The ionization energy of gallium is 6.00 eV. In the gas phase, germanium has an ionization energy of 7.90 eV as a free atom. The ionization energy of arsenic is 9.79 eV. The ionization energy of the selenium atom is 9.75 eV.